Computed values

With LDA, we obtain for O$_4$ScTa (space group P2$_1$) an electron band mass of 2.02 m0.
With r2SCAN, we obtain for Al$_3$Ru$_2$ (space group I4/mmm) a maximum phonon energy of 54 meV.
Calculations on ReTa$_2$W (space group Fm$\bar{3}$m) with r2SCAN yield a net spin moment of 0.00 μB per atom.
With mBEEF, we obtain for Li$_2$RuZr$_3$ (space group P4/mmm) a V/N of 17.9 A^3/atom.
Calculations on CaNiTi2O6 (space group C2/c) with r²SCAN+U yield a heat of formation of -2.91 eV per atom.
With r2SCAN, we obtain for AlAu$_4$Ga$_2$Y (space group R$\bar{3}$m) a bare conduction-electron plasma energy E$_p$ of 5.66 eV, a lowest bare plasma energy over all polarisations of 4.96 eV, a lowest plasmon energy of 12.55 eV, a quasi-static Q$_{LSPR}$ (−ε$_1$/ε$_2$) at 633 nm of 0.55, a solar absorptivity of the opaque material of 30 % and a T$_{vis}$ of a 10 nm film of 22 %.
With r2SCAN, we obtain for ErRh4B4 (space group I41/acd) a V/N of 11.5 A^3/atom. Experiment gives ErRh4B4 (I41/acd) a volume of 11.45 Å³/atom (diffraction).
Calculations on B$_2$CaLaPd$_8$ (space group P6/mmm) with r2SCAN yield a resistivity–mean free path product along the worst axis of 21.9 ×10⁻¹⁶ Ω m².
Calculations on AmCsSe$_2$ (space group R$\bar{3}$m) with r²SCAN+rVV10 yield a V/N of 33.6 A^3/atom.
With r²SCAN+U, we obtain for a configurationally random alloy of CaV$_x$Mo$_{1-x}$O$_3$ (x = 0.75) (space group Pnma) an average magnitude of the local Mo spin moment (atomic spheres) of 0.75 μ_B and an average magnitude of the local V spin moment (atomic spheres) of 0.90 μ_B.
With r2SCAN, we obtain for Ag$_5$F$_8$In (space group I$\bar{4}$) an EFG tensor eigenvalue V$_{zz}$ for In of 1.99 ×10²¹ V/m², a quadrupole asymmetry parameter for indium of 0.00, a size of the In NMR quadrupolar coupling C$_Q$ of 37.2 MHz and a highest nuclear quadrupole resonance frequency of indium of 6.20 MHz.
With r2SCAN, we obtain for the antiperovskite CdNNi$_3$ (111) surface (non-spin-polarized) a surface energy σ of 1.65 J/m².
With r²SCAN+rVV10, we obtain for C4H6N2O4S (space group P-1) a V/N of 9.1 A^3/atom. In the lab, C4H6N2O4S (P-1) shows a volume of 9.48 Å³/atom (100 K, diffraction).
With r2SCAN, we obtain for the AsCa$_2$O$_{12}$W$_2$Y (001) surface (space group I4$_1$/a) (terminated by 2 O over Ca, from the bulk band edges) a surface electron affinity (EA) of 3.34 eV.
With r2SCAN, we obtain for MnPd4Sn (space group C2/m) a resistivity–mean free path product along the worst axis of 19.4 ×10⁻¹⁶ Ω m².
Calculations on La5Cu19P12 (space group P-62m) with r2SCAN yield a heat of formation of -0.61 eV per atom.
Calculations on Sb6S2Te7 (space group C2/m) with HSE06 yield a separation of the closest pair of atoms of 2.571 angstrom.
With AMSET without the carriers' screening of phonons (r²SCAN's bands fitted to HSE06's, with spin-orbit coupling), we obtain for sulvanite-type Cu$_3$NbTe$_4$ (temperature: 900, bands: hse06, carriers: electrons, doping: 19) an AMSET electron drift mobility at T = 900 K of 26 cm2/V·s, an electron mobility μ$_e$ at 900 K along the second-highest-mobility axis (AMSET) of 26 cm2/V·s, a POP share of the total electron scattering rate at 900 K (pure crystal) of 77 %, a polar optical phonon scattering rate of electrons in the pure crystal at 900 K of 35.6 per ps, a μ$_e$ (n = 10¹⁹ cm⁻³, 900 K, AMSET) of 18 cm2/V·s and an electron conductivity σ$_n$ at 900 K (10¹⁹ electrons/cm³, AMSET) of 28 S/cm.
Calculations on In$_4$Pd$_2$Tm$_5$ (space group Pbam) with r2SCAN yield a C11 of 125 GPa, a C12 of 48.2 GPa, a C13 of 59.3 GPa, a C22 of 143 GPa, a C23 of 58.1 GPa and a C33 of 101 GPa.
Calculations on AgTeF5 (space group C2/c) with r2SCAN yield an occupation n_2p per F atom of 5.5 and a band center ε_2p − E$_{VBM}$ of occupied F states of -4.80 eV.
With r2SCAN, we obtain for elpasolite-type AlF$_6$NaRb$_2$ a V/N of 14.2 A^3/atom.
Calculations on F$_6$MoV (space group R$\bar{3}$) with r²SCAN+U and HSE06 yield a max. polar LO freq. of 658 cm⁻¹.
With HSE06, we obtain for Ca$_4$O$_{19}$Ta$_6$ (space group I23) a theoretical direct band gap of 4.33 eV, a theoretical electronic band gap E$_g$ with SOC included of 4.33 eV and a theoretical smallest direct gap including spin–orbit coupling (SOC) of 4.33 eV.
Calculations on C$_7$Cr$_2$Sc$_5$ (space group Cmmm) with r2SCAN yield an average Bader volume of Sc of 10.0 Å³, an average Bader volume of Cr of 11.7 Å³ and an average Bader volume of C of 13.0 Å³.